## Al2NP [P3m1], biaxially strained by -1% in the (0001) plane
HSE06 results
calculated electronic band gap: 0.5 eV

## GaAl2N3 [I4/mmm], +0.8% biaxial strain in the (001) plane
HSE06 results
calculated electronic band gap: 4.0 eV
lab value: GaAl2N3 (alloy, P63mc): band gap 4.87 eV (film, optical transmittance and reflectance)

## YKSTe [R3m]
PBEsol results
calculated electronic band gap: 1.3 eV

## KBi [P21/c]
HSE06 results
calculated electronic band gap: 0.8 eV

## Na4BaSb2 [R-3m]
HSE06 results
calculated electronic band gap: 1.4 eV

## CrF5 [Pnma]
HSE06 results
calculated electronic band gap: 3.1 eV

## LaFePdSi2 [I-4m2]
r2SCAN results
calculated electronic band gap: 0.0 eV

## rock-salt CaTe [Fm-3m], lattice parameters and atomic positions from r2SCAN+rVV10
HSE06 results
calculated electronic band gap: 2.3 eV
lab value: optical gap 4.1 eV

## Ba2SrIn2P4 [C2/m]
r2SCAN0 results
calculated electronic band gap: 1.9 eV

## MgLaCu2Al(100) [I-4m2], 6.2 Å thick layer
PBEsol results
calculated electronic band gap: 0.0 eV

## CoW3(PO4)6 [R3]
HSE06 results
calculated electronic band gap: 1.2 eV

## MgZr4Cu(101) [P4/mmm], 12.1 Å thick layer
HSE06 results
calculated electronic band gap: 0.0 eV

## CaThBr6 [Pmma]
r2SCAN+rVV10 results
calculated electronic band gap: 2.6 eV

## C4H8N2O4 [C2/m], +3.6% shear strain between [100] and [010]
r2SCAN+D3(BJ) results
calculated electronic band gap: 3.2 eV

## Mg4AlGaO7 [P63/mmc]
HSE06 results
calculated electronic band gap: 4.7 eV

## HfZr5In4 [P4/mmm]
r2SCAN results
calculated electronic band gap: 0.0 eV

## CsRbAgBi [Amm2]
HSE06 results
calculated electronic band gap: 1.2 eV

## La4S2TeSeH4 [C2/m]
DD-r2SCANH results
calculated electronic band gap: 3.1 eV

## C3H2F6O4S2 [P21], at 2 GPa
PBEsol+D3(BJ) results
calculated electronic band gap: 5.5 eV

## V5Mo3 [P4/mmm]
HSEsol+SOC results
calculated electronic band gap: 0.0 eV

## V11Rh [Immm]
r2SCAN results
calculated electronic band gap: 0.0 eV

## Tl3AsS3 [R3m], biaxially strained by -0.8% in the (0001) plane
LAK results
calculated electronic band gap: 1.5 eV

## Cu2MnGeSe4 [I-42m]
HSE06 results
calculated electronic band gap: 1.0 eV
lab value: Cu2MnGeSe4 (Pmn21): band gap 1.48 eV

## stannite Cu2CdGeSe4 [I-42m]
HSE06 results
calculated electronic band gap: 0.9 eV
lab value: band gap 1.14 eV (powder, external quantum efficiency edge)